Crystal; Symmetry; Functional; Remark; Result; lab value
Nd2Ni2Cl; P63/mmc; r2SCAN meta-GGA; "4f moments left out; the magnetic order is undecided"; "largest atomic moment 0.32 μB; magnetisation 0.00 T; size of the spin polarisation at Fermi level 0.00 %; lead of parallel spins over the best other order 0.0 meV per magnetic atom"; -
Ta₂Ag₂Se₅; P2₁/c; r2SCAN+rVV10; -; "largest atomic moment 0.33 μB; magnetisation 0.00 T; size of the spin polarisation at Fermi level 0.00 %; lead of parallel spins over the best other order -10 meV per magnetic atom"; -
iron(II) pyrophosphate; P2₁/c; r2SCAN+U; -; "largest atomic moment 3.51 μB; magnetisation 0.00 T; lead of parallel spins over the best other order -2 meV per magnetic atom"; -
semi-Heusler copper manganese antimonide; -; r2SCAN meta-GGA; -; "largest atomic moment 4.20 μB; magnetisation 0.00 T; size of the spin polarisation at Fermi level 0.00 %; lead of parallel spins over the best other order -47 meV per magnetic atom"; ordered moment = 3.4 μB (for Mn, 10 K, time-of-flight neutron powder diffraction refinement)
V₂Hf₆Ge; P6̄m2; r2SCAN meta-GGA; -; "largest atomic moment 1.86 μB; magnetisation 0.00 T; size of the spin polarisation at Fermi level 0.00 %; lead of parallel spins over the best other order -62 meV per magnetic atom"; -
HfMnP; Pnma; r2SCAN meta-GGA; -; "largest atomic moment 2.35 μB; magnetisation 0.56 T; size of the spin polarisation at Fermi level 48 %; lead of parallel spins over the best other order 14 meV per magnetic atom"; saturation moment per atom = 0.6667 μB (orthorhombic TiNiSi-type, 2 K, magnetometry)
Al₁₆CoFe₃Nb₃Sc; P4mm; r2SCAN meta-GGA; the magnetic order is undecided; "largest atomic moment 2.23 μB; magnetisation 0.17 T; size of the spin polarisation at Fermi level 36 %"; -
VHf₁₅Zn₁₆O₄₈; P1; r2SCAN meta-GGA; the magnetic order is undecided; "largest atomic moment 0.77 μB; magnetisation 0.01 T; lead of parallel spins over the best other order 0.0 meV per magnetic atom"; -
U₂CaO₆; Immm; r2SCAN meta-GGA; -; "largest atomic moment 0.87 μB; magnetisation 0.00 T; lead of parallel spins over the best other order -3 meV per magnetic atom"; -
RbMnZrF7; Cmcm; r2SCAN+U+rVV10; the magnetic order is undecided; "largest atomic moment 4.28 μB; magnetisation 0.00 T; lead of parallel spins over the best other order 0.0 meV per magnetic atom"; -
Co₈Mn; I4/mmm; r2SCAN meta-GGA; -; "largest atomic moment 3.47 μB; magnetisation 2.09 T; size of the spin polarisation at Fermi level 52 %; lead of parallel spins over the best other order 89 meV per magnetic atom"; -
Ti₂BaO₄; Amm2; r2SCAN+U; -; "largest atomic moment 0.62 μB; magnetisation 0.00 T; size of the spin polarisation at Fermi level 0.00 %; lead of parallel spins over the best other order -18 meV per magnetic atom"; -
NiAu4S3; Pm; r2SCAN+rVV10; the magnetic order is undecided; "largest atomic moment 1.30 μB; magnetisation 0.02 T; size of the spin polarisation at Fermi level 24 %"; -
ReCoOs2; Pmmn; r2SCAN meta-GGA; -; "largest atomic moment 0.94 μB; magnetisation 0.00 T; size of the spin polarisation at Fermi level 0.00 %; lead of parallel spins over the best other order -17.2 meV per magnetic atom"; -
KMnSe2; I-4m2; r2SCAN meta-GGA; -; "largest atomic moment 3.93 μB; magnetisation 0.44 T; size of the spin polarisation at Fermi level 100 %; lead of parallel spins over the best other order 34 meV per magnetic atom"; -
FeZrSb; F4̄3m; r2SCAN meta-GGA; -; "largest atomic moment 1.67 μB; magnetisation 0.20 T; size of the spin polarisation at Fermi level 99 %; lead of parallel spins over the best other order 13 meV per magnetic atom"; -